According to optB88-vdW, ordered Sc0.75Al0.25N (I4/mmm, no. 139) (+0.5% isotropic strain within the (001) plane) has a mean electron effective mass of 0.24 m_e.

At the HSE06+D3 level, lutetium oxybromide (LuOBr) (P4/nmm, no. 129) shows a formation energy of -3.08 eV/atom.

According to HSE06@PBE, GaBP2 (P3m1) (at 6 GPa) has a calculated band gap of 0.86 eV.

Experimentally, NbNaS2 (P63/mmc) has a = 3.366, c = 14.52 Å (diffraction). According to PBEsol, NbNaS2 (P6_3/mmc, no. 194) has a density of 4.278 g/cm³, a mean distance to the nearest neighbour of 2.562 Å, a lattice constant a of 3.374 Å, a lattice constant c of 14.17 Å and a mean distance from the Na site to its 6 nearest neighbours of 2.792 Å.

At the r2SCAN level, PbIn (R-3m, no. 166) shows a phonon-limited resistivity at 300 K of 24.5 μΩ cm.

At the r2SCAN level, FeLuB4 (Cmmm, no. 65) (remark: the magnetic order is undecided) shows a largest atomic moment of 1.51 μB, a magnetisation of 0.30 T, a size of the spin polarisation at Fermi level of 8 % and a lead of parallel spins over the best other order of 1 meV per magnetic atom.

At the r2SCAN level, CuTiGeAs (P4/nmm, no. 129) shows a density of 7.09 g/cm³, an energy above competing phases of 72 meV/atom, a cohesive energy of 4.29 eV/atom and a states at Fermi level of 0.21 per eV per atom.

At the r2SCAN level, ordered Rb0.5K0.5Br3 (P2/m, no. 10) shows a volume of 37.1 Å³/atom.

At the PET-OMAD-S (machine-learned potential) level, ordered Ta0.25Nb0.75P (C2, no. 5) shows a formation energy of -1.08 eV/atom.

At the PBEsol level, Si: silicon with 1 P added and 3 Si removed, in charge state +1, structure 5d671c shows an energy from the start of -1.30 eV.

According to PBE, MnFeAs (F-43m) has a net magnetic moment of 0.67 μB/atom.

Experiment gives InPd (Pm-3m) a formation enthalpy of -122.8 kJ/mol, or -0.6364 eV/atom (powder, 320 K, liquid-tin solution calorimetry). At the r2SCAN level, CsCl-type InPd shows a formation energy of -0.57 eV/atom.

According to HSEsol, Mg4CdTe5 (I-4) has a calculated least direct gap of 2.89 eV, a density of 4.24 g/cm³ and an energy above competing phases of 2 meV/atom.

At the PBEsol level, ZrO2: monoclinic ZrO2 with 2 C and 1 Y added, and 1 Zr removed, in charge state −1, structure 1041e8 shows an energy from the start of -3.56 eV.

At the r2SCAN level, FeLu2Li2O5 (P2_1/m, no. 11) shows a density of 7.45 g/cm³, an energy above competing phases of 99 meV/atom and a cohesive energy of 5.82 eV/atom.

At the r2SCAN+rVV10 level, SrSbF5 (Pbcm, no. 57) shows a net magnetic moment of 0.00 μB/atom.

According to r2SCAN, NiYSi (P-6m2, no. 187) has an energy above competing phases of 27 meV/atom.

According to PBE+D3(BJ), a sheet of TaZrS4 (P2/m) (2 layers) has a cleavage energy of 0.54 J/m2.

According to HSE (25% exact exchange in Si, 33% in Ge) defect energies in mass action, GeSi alloy (Si fraction: 10%, dopant: Cd, doping level: 10^16.9/cm³, growth temperature: 650 °C) has a log10 of the holes per cm³ of 16.83.

According to BLYP, an O atom occupying a N lattice site (ON) in molybdenum mononitride (MoN) (P6_3/mmc, no. 194) (25% O doping) has a density of states within about 0.4 eV of the Fermi level of 0.595 states/eV per atom.

At the r2SCAN+rVV10 level, Rb2Se2 (P-62m, no. 189) shows a bulk modulus of 17 GPa.

According to r2SCAN, Nd3Cu4Sn4 (Immm) has a density of 8.04 g/cm³, an energy above competing phases of -20 meV/atom and a states at Fermi level of 0.21 per eV per atom.

According to PET-OMat-S+D3(BJ) (machine-learned potential), a sheet of 1T-SnSe2 (P-3m1) (5 layers) has a cleavage energy of 0.39 J/m2.

According to WC, SnCdS2 (P-6m2, no. 187) has a volume of 26.0 Å³/atom.

According to PBE force theorem, Pd3MnH (Pm-3m, no. 221) (transition: Curie) has a Curie-Weiss temperature by the force theorem of 316 K and a magnon bandwidth by the force theorem of 86 meV.

At the r2SCAN+rVV10 level, ordered Cs0.5Rb0.5Au (P4/mmm, no. 123) shows a formation energy of -0.28 eV/atom.

At the r2SCAN level, FeRa2GeO6 (P2_1, no. 4) shows a net magnetic moment of 0.00 μB/atom.

In the lab, PbF4 (I4/mmm) shows a density of 6.7 g/cm³ (293 K) and a cohesive energy of 3.02 eV per atom (heats of formation). At the r2SCAN level, lead tetrafluoride (PbF4) (R3m, no. 160) shows a density of 6.91 g/cm³ and a cohesive energy of 3.29 eV/atom.

At the HSEsol level, tetragonal AgTmTe2 shows a formation energy of -1.08 eV/atom.

According to r2SCAN, of the electrons alone, at long wavelengths, delafossite ScAgO2 (R-3m, no. 166) has a refractive index of 2.319 and a birefringence of 0.092.

At the r2SCAN level, TiHfC (R3m, no. 160) shows a resistivity from phonons at 300 K (in the basal plane) of 28.26 μΩ cm, a resistivity from phonons at 300 K (along c) of 52.78 μΩ cm, an electron-phonon coupling constant λ of 0.441 and an electrons' mean free path at 300 K of 4.319 nm.

According to r2SCAN, BiPtS (Imma) has a share of sunlight that a flat surface absorbs of 38 % and a transmittance of daylight through a film 200 nm thick of 0.0 %.